First-principles data

| compound | space group | case | theory | remark | result | observed |
|---|---|---|---|---|---|---|
| Cs2RuCl5F | I4mm | 99Ru Mössbauer spectrum | r2SCAN+rVV10 | - | isomer shift (IS) at the Ru site relative to Ru metal -0.34 mm/s; signed quadrupole coupling constant (QCC) of Ru 1.42 mm/s; EFG tensor eigenvalue V_zz for Ru 18.3 ×10²¹ V/m²; quadrupole asymmetry parameter for ruthenium 0.00 | - |
| Y2HgI6 | P-31m, trigonal | - | r2SCAN+rVV10 | - | ⟨V_Bader⟩(Y) 15.8 Å³; ⟨V_Bader⟩(Hg) 43.6 Å³; ⟨V_Bader⟩(I) 51.4 Å³ | - |
| a-La0.41Al0.28Hf0.17Si0.14Ox | - | - | r2SCAN+rVV10 | a learned potential made the glass | mean Born effective charge (BEC) on aluminum atoms 2.75 e; mean Born effective charge (BEC) on hafnium atoms 4.65 e; mean Born effective charge (BEC) on lanthanum atoms 4.06 e; mean Born effective charge (BEC) on oxygen atoms -2.23 e; mean Born effective charge (BEC) on silicon atoms 3.21 e | - |
| Ag2CdGeTe2Se2 | C2, monoclinic | lithium substitutional on cadmium (LiCd), under the most favorable growth conditions for the defect | r2SCAN+rVV10 with HSE06 band edges | - | E_form (E_F at midgap) 0.44 eV | - |
| Sb2AsSe2 | C2/m | - | r2SCAN+rVV10 shifted to the HSE06 gap | - | long-wavelength refractive index 4.28; high-frequency dielectric constant 18.3; real part of the complex refractive index at 589 nm 4.89; long-wavelength Δn 0.434; optical birefringence at 589 nm 1.775; E_onset (direct absorption, α = 1/μm) 0.55 eV | - |
| AgSnF6 | P-1 | neutral F interstitial, 32-atom cell, from the pure elements | PET-MAD-S 1.6 (machine-learned potential) | - | defect formation energy 0.36 eV | - |
| Fr2AgCl6 | Fm-3m, cubic | 1.5 GPa | PBEsol | - | calculated band-gap energy 0.00 eV | - |
| TiAs2O6Cl2 | P-3, trigonal | - | rVV10 | - | E_f -1.64 eV/atom | - |
| thenardite-type cadmium orthosilicate | - | - | revPBE+D3, Reuss's bound, as under hydrostatic pressure | - | compression modulus 110 GPa | bulk modulus = 119.5 GPa (thenardite structure, high-pressure structure refinement) |
| C14H28Al4B2Br14N4 | P-1 | - | r2SCAN with spin–orbit coupling | - | r2SCAN+SOC band gap 2.92 eV | - |
| BaCaMgCl6 | P-31c, trigonal | - | r2SCAN+rVV10 | - | m_e* (DOS) 0.84 m_e; 300 K effective density of conduction-band states N_C 1.9e+19 cm⁻³; energy difference between the first and second conduction bands 0.18 eV; valence-band hole effective mass 5.8 m_e; m_dh* 13 m_e; effective valence band density of states (300 K) 1.1e+21 cm⁻³ | - |
| quartz (silicon dioxide) | P3221, trigonal | uniaxially strained by +0.5% along [0001] | HSE06+BSE | - | lowest direct exciton binding energy 1.152 eV; n(589 nm) with excitonic effects 1.600 | unstrained SiO2 (quartz, P3121): refractive index = 1.542 (red light); unstrained SiO2 (α-quartz, P3121): exciton binding energy = 0.6 eV (single crystal, approximate, absorption edge minus first exciton peak) |
| Mn2IrCo2PdAl2 | Pmmm, orthorhombic | - | optPBE-vdW | - | N(E) within ~0.4 eV of E_F 0.424 states/eV per atom; spin polarization P close to the Fermi level 37.40 %; maximum local spin moment 3.243 Bohr magnetons | - |
| KSiSe3 | P-1, triclinic | - | r2SCAN with spin–orbit coupling | - | spin splitting ΔE_VB 0.00 meV; valence-band spin-splitting strength α_v 0.00 eV Å; SOC-induced conduction-band spin splitting 0.00 meV; SOC-induced spin-splitting parameter α (conduction band) 0.00 eV Å | - |
| Cs3SrAg2(SCN)7 | I-42m, tetragonal | - | r2SCAN | - | m_e* (DOS) 3.3 m_e; 300 K effective density of conduction-band states N_C 1.5e+20 cm⁻³; energy difference between the first and second conduction bands 0.04 eV; valence-band hole effective mass 6.4 m_e; m_dh* 9.0 m_e; effective valence band density of states (300 K) 6.7e+20 cm⁻³ | - |
| TaW3S4Se4 | Imm2, orthorhombic | under biaxial strain of -0.8% in the (010) plane | r2SCAN+D3(BJ) | - | average volume per atom 19.4 Å³/atom | - |
| Sm3IrO7 | Pm, monoclinic | - | r2SCAN | has imaginary modes; without LO-TO splitting | highest-frequency Γ mode without LO–TO splitting 724 1/cm | - |
| BaCa2Mg2 | P4/mbm | - | r2SCAN | - | spectral reflectance R(λ) at 450 nm 49 %; spectral reflectance R(λ) at 550 nm 58 %; spectral reflectance R(λ) at 633 nm 60 %; spectral reflectance R(λ) at 650 nm 61 % | - |
| amorphous Si28Te72 | - | - | r2SCAN+rVV10 | a learned potential made the glass | harmonic phonon specific heat at 500 K 0.243 J/g·K; harmonic phonon specific heat at 600 K 0.245 J/g·K | - |
| silver indium telluride (AgInTe2) | R-3m, rhombohedral | - | PET-OMAD-S (machine-learned potential) | - | second-order elastic constant C44 31.35 GPa; ν_VRH 0.336; longitudinal wave speed c_L in a polycrystal 3.293 km/s; polycrystalline transverse sound velocity 1.635 km/s; elastic-constant Debye temperature T_D 184.2 K | AgInTe2 (I-42d): longitudinal speed of sound = 3.125 km/s (polycrystal, 295 K, ultrasonic pulse-echo), Debye temperature = 156 K (calorimetric, low-temperature heat capacity); AgInTe2 (diamond-like, I-42d): transverse speed of sound = 1.516 km/s (ceramic, ultrasonic resonance interference) |
| ordered Mg0.5Hg0.5Te | P-4m2, tetragonal | - | r2SCAN+rVV10 | - | E_above_hull 15 meV atom⁻¹; crystal binding energy relative to isolated atoms 2.47 eV/atom; calculated density 5.86 g/cm^3; E_form (SOC) -0.584 eV/atom | - |
| dihafnium nitride (Hf2N) | R-3m, rhombohedral | - | r2SCAN | - | density of states at the Fermi level with spin-orbit coupling 0.47 per eV per atom; E_coh with spin-orbit coupling 6.88 eV/atom | - |
| CaCd2P2 | P-3m1, trigonal | - | r2SCAN | - | E_f -0.72 eV/atom | - |
| CoF2·2H2O | P-1 | - | r2SCAN+U+rVV10 | - | Néel temperature 12 K; mean-field critical temperature 19 K; Θ_CW 7.5 K; magnon bandwidth 5.6 meV; maximum magnon velocity 0.84 km/s; smallest spin wave velocity 0.39 km/s | - |